First-principles data

Within HSE06, Ni3 Ti4 W1 [P4/mmm, tetragonal] (remark: without LO-TO splitting) is found to have a highest zone-center phonon frequency of 331 cm-1.
Ag1 Hg3 [Cmmm, orthorhombic] was studied in SOGGA (remark: without LO-TO splitting), where its highest zone-center phonon frequency equals 133 cm-1.
As measured, BaO (Fm-3m) has a highest zone-centre phonon of 146 cm⁻¹ (infrared TO mode). NaCl-type baria was studied in PBEsol (remark: doubtful: two programs disagree under PBEsol; without LO-TO splitting), where its highest zone-center phonon frequency equals 78 cm-1.
Within PET-OMat-S (machine-learned potential), As1 Os1 Pd1 [F4̄3m, cubic] (remark: without LO-TO splitting) is found to have a highest zone-center phonon frequency of 237 cm-1.
Within r2SCAN, Al1 La1 Zn1 [Imm2, orthorhombic] ((001) in-plane biaxial strain of +2%, no out-of-plane cell relaxation) (remark: without LO-TO splitting) is found to have a highest zone-center phonon frequency of 251 cm-1.
Within r²SCAN+D3(BJ), As1 Cs1 Mn1 [P4/nmm, tetragonal] (remark: not the ground state; doubtful: it relaxed to a cell whose proportions differ from the given one's by over 8%; without LO-TO splitting) is found to have a highest zone-center phonon frequency of 218 cm-1.
Na1 O1 Rb5 S1 Te1 [P4mm, tetragonal] was studied in r2SCAN (remark: without LO-TO splitting), where its highest zone-center phonon frequency equals 427 cm-1.
Experimentally, Gd2O3 (Ia-3) has a highest zone-centre phonon of 569 cm⁻¹ (powder, Raman). Within r2SCAN, gadolinium sesquioxide (Gd₂O₃) [Pnma, orthorhombic] (remark: without LO-TO splitting) is found to have a highest zone-center phonon frequency of 589 cm-1.
half-Heusler ZrPtSn was studied in r2SCAN (remark: without LO-TO splitting), where its highest zone-center phonon frequency equals 191 cm-1.
Within r²SCAN+rVV10, Ba1 In2 Se4 [I422, tetragonal] (remark: without LO-TO splitting) is found to have a highest zone-center phonon frequency of 243 cm-1.
In experiments on ZnTe (F-43m), the highest zone-centre phonon is 176.8 cm⁻¹ (inelastic neutron scattering at room temperature). Within PBEsol, zinc telluride (ZnTe) [P6₄22, hexagonal] (remark: without LO-TO splitting) is found to have a highest zone-center phonon frequency of 203 cm-1.
AlB2-type ZrB2 [P6/mmm] was studied in LDA (remark: without LO-TO splitting), where its highest zone-center phonon frequency equals 795 cm-1.
Within SevenNet-0 (machine-learned potential), Cl3 Cs1 Ga1 [Fm3̄m, cubic] (remark: without LO-TO splitting) is found to have a highest zone-center phonon frequency of 251 cm-1.
Within PET-OMat-S+D3(BJ) (machine-learned potential), Cd1 S3 Te2 Zn4 [Imm2, orthorhombic] (remark: without LO-TO splitting) is found to have a highest zone-center phonon frequency of 299 cm-1.
Within PBEsol, C1 N2 Ti6 Zr3 [C2/m, monoclinic] ((001)-plane biaxial strain: +0.8%) (remark: without LO-TO splitting) is found to have a highest zone-center phonon frequency of 669 cm-1.
Pt2 S1 Se1 [P4̄m2, tetragonal] was studied in r2SCAN (remark: without LO-TO splitting), where its highest zone-center phonon frequency equals 427 cm-1.
Pt4 W1 [I4/m, tetragonal] was studied in PET-OMAD-S (machine-learned potential) (remark: without LO-TO splitting), where its highest zone-center phonon frequency equals 179 cm-1.
anti-bixbyite trizinc dinitride was studied in r2SCAN (remark: without LO-TO splitting), where its highest zone-center phonon frequency equals 566 cm-1.
Ca2 Fe1 O6 Sb1 [P2₁/c, monoclinic] was studied in r²SCAN+U (remark: without LO-TO splitting), where its highest zone-center phonon frequency equals 731 cm-1.
Within r2SCAN, BaCaSbBr [R-3m] (remark: without LO-TO splitting) is found to have a highest zone-center phonon frequency of 183 cm-1.
Ba1 Ge1 Zn1 [P6₃/mmc, hexagonal] ((0001)-plane biaxial strain: +0.8%) was studied in PBEsol (remark: without LO-TO splitting), where its highest zone-center phonon frequency equals 188 cm-1.
C₁₀H₂₀MgO₁₂ [P1̄, triclinic] (under 1.5 GPa) was studied in r²SCAN+D3(BJ) (remark: without LO-TO splitting), where its highest zone-center phonon frequency equals 3622 cm-1.
C8 Hf2 Ta3 V3 [P2/m, monoclinic] was studied in r2SCAN (remark: without LO-TO splitting), where its highest zone-center phonon frequency equals 730 cm-1.
Al2 In1 [P3̄m1, trigonal] was studied in WC (remark: without LO-TO splitting), where its highest zone-center phonon frequency equals 255 cm-1.